Formula	Symmetry	Case	Functional	Remark	Result	expt.
hexagonal Ta6CoGa2	P-62m, hexagonal	-	DFT (r2SCAN)	-	D(EF) with spin-orbit interaction 0.51 per eV per atom	-
orthorhombic MgB2O4	Cccm, orthorhombic	-	hybrid DFT (HSE06)	-	volume per atom 8.2 Å^3/atom	-
tetragonal Ti6TlInN2	P4/mmm, tetragonal	1/1 SL	PET-OMat-S (machine-learned potential)	-	volume per atom 14.9 Å^3/atom	-
rhombohedral AlSi2AsTe6	R3, rhombohedral	-	DFT (r2SCAN)	-	volumetric mass density 5.00 g/cm^3; formation energy with respect to competing phases 7 meV per atom; atomisation energy per atom 3.14 eV/atom	-
tetragonal LiYOTe	P4/nmm, tetragonal	-	DFT (r2SCAN)	-	effective mass of electrons in the (001) plane 1.2 m0; c-axis electron effective mass 0.83 m0	-
triclinic Ni(O2)2(SO4)2	P-1, triclinic	-	r2SCAN+rVV10	-	normalized volume derivative of the magnetic moment, (V/M)(dM/dV) 0.47; K 12.9 GPa	-
triclinic LiSeBr4	P-1, triclinic	-	r2SCAN+rVV10	-	electron effective mass m* 0.53 m0	-
Mg3N2	P63/mmc	-2.25% biaxial strain in the (0001) plane, other dimensions held	HSE12	without LO-TO splitting	top zone-centre optical mode 714 cm-1	-
Sr2CuInO3Se	P4/nmm	on the lattice of Sr2CuInO3S	hybrid DFT (HSE06)	-	calculated min. direct gap 1.928 eV	unstrained Sr2CuInO3Se (P4/nmm): band gap 1.88 eV (powder, diffuse reflectance)
hexagonal Sc10Sn3As3	P-62m, hexagonal	-	DFT (r2SCAN)	-	D(EF) with spin-orbit interaction 0.63 per eV per atom	-
Pb3HgSe3Te	R3m	-	DFT (r2SCAN)	without LO-TO splitting	top zone-centre optical mode 141 cm-1	-
MnCrB2	P2/c	2 + 2 superlattice	DFT-PBEsol	-	volumetric mass density 6.673 g/cm^3; mean NN distance 1.941 Å; unit-cell parameter a 4.076 Å; lattice constant b 4.080 Å; c-axis lattice parameter 7.955 Å; β (conventional cell) 104.7 deg	-
LiAlTiO4	P4322	-	r2SCAN+U+rVV10	-	volumetric mass density 3.56 g/cm^3; formation energy with respect to competing phases 35 meV per atom	-
Sr5BiNi2O10	I4/mmm	-	r2SCAN+U	-	partial DOS of Sr 4d states at EF per eV and Sr atom 0.009; partial DOS of Bi 6s states at EF per eV and Bi atom 0.11; partial DOS of Bi 6p states at EF per eV and Bi atom 0.032; partial DOS of Ni 3d states at EF per eV and Ni atom 0.16; partial DOS of O 2p states at EF per eV and O atom 0.20	-
monoclinic Li2PbThSe4	P2/m, monoclinic	-	r2SCAN+rVV10	-	calculated Eg 1.49 eV	-
hexagonal NbPtGe	P-6m2, hexagonal	Pt_Ge⁰, 36-site supercell	hybrid DFT (HSE06)	-	near-Fermi-level density of states (DOS, window half-width ≈ 0.4 eV) 0.453 states/eV per atom	-
triclinic CuMoS2	P1, triclinic	-	r2SCAN+rVV10	-	volumetric mass density 5.88 g/cm^3; formation energy with respect to competing phases 158 meV per atom; atomisation energy per atom 4.66 eV/atom	-
triclinic Y4CoCr3O12	P-1, triclinic	at T = 300 K	r2SCAN+U	-	lattice thermal conductivity along the a axis 10 W/m·K; lattice thermal conductivity along [010] 9.6 W/m·K; c-axis lattice thermal conductivity 9.9 W/m·K	-
monoclinic Ca3GdTi4O12	Pm, monoclinic	-	hybrid DFT (HSE06)	-	maximum magnitude of the atomic-sphere moment μ(Gd) 6.87 Bohr magnetons; maximum magnitude of the atomic-sphere moment μ(Ti) 0.19 Bohr magnetons	-
tetragonal Hf3Fe2Rh	P4/mmm, tetragonal	-	DFT (r2SCAN)	-	net magnetic moment μ 0.17 Bohr magnetons per atom	-
orthorhombic KCuZrS3	Cmcm, orthorhombic	Zr_Cu	r2SCAN with HSE06 band edges	-	number of unpaired electrons in the +3 charge state 0.00; number of unpaired electrons in the +2 charge state 1; number of unpaired electrons in the +1 charge state 0.00	-
hexagonal K3TbSi2O7	P63/mcm, hexagonal	-	DFT (r2SCAN)	-	minimum Si–O interatomic distance 1.62 Å; minimum Tb–O interatomic distance 2.26 Å; minimum K–O interatomic distance 2.75 Å	-
wurtzite MgS	P63mc	-	DFT (r2SCAN)	-	bulk modulus K 60 GPa	MgS (Fm-3m): bulk modulus 78.9 GPa
SrNiRhSb2	P4/nmm	-	DFT (r2SCAN)	-	C11 136 GPa; C12 62.3 GPa; C13 70.4 GPa; C33 143 GPa; C44 44.8 GPa; C66 34.3 GPa	-
tetragonal CsAgMgTe2	I-4m2, tetragonal	-1.5% [100] uniaxial strain	hybrid DFT (HSE06)	-	calculated min. direct gap 2.431 eV	-
monoclinic Sc4GePTe2	P2/m, monoclinic	-	DFT (r2SCAN)	-	minimum Sc–P interatomic distance 2.68 Å; minimum Sc–Ge interatomic distance 2.69 Å; minimum Sc–Te interatomic distance 2.97 Å	-
triclinic KAg2SbS3	P-1, triclinic	at the r²SCAN equilibrium geometry	PBE0	-	calculated smallest direct gap 3.30 eV	-
rhombohedral KIn3Cr2O8(OH)6	R-3m, rhombohedral	-	DFT (r2SCAN)	-	EFG tensor eigenvalue Vzz for K -1.17 ×10²¹ V/m²; K quadrupolar asymmetry parameter ηQ 0.00; K quadrupolar coupling magnitude 1.70 MHz; highest zero-field quadrupole resonance frequency of the K nuclei 0.852 MHz; EFG tensor eigenvalue Vzz for In 9.13 ×10²¹ V/m²; In quadrupolar asymmetry parameter ηQ 0.20	-
C15 NbCr2	-	uniaxial ε_[110] = +2%, ε⊥ = 0	SevenNet-0 (machine-learned potential)	-	energy relative to the unstrained structure 4.403 meV per atom; uniaxial tensile stress (negative in compression) 5.083 GPa	-
La2Ag3Zn2	Cmcm	-	DFT (r2SCAN)	-	σ_abs/V for a small spherical nanoparticle in water at λ = 400–700 nm 25 μm²/μm³; σ_abs/V for a small spherical nanoparticle in water at λ = 700–1350 nm 4.7 μm²/μm³	-
Al4N2PSb	Pm	+1.5% uniaxial strain along [001]	HSE12	-	calculated Eg 0.00 eV	-
ZrTiPt2Si2	P-4m2	-	DFT-PBEsol	-	lowest zone-center optical phonon frequency (negative if imaginary) 104.9 cm-1	-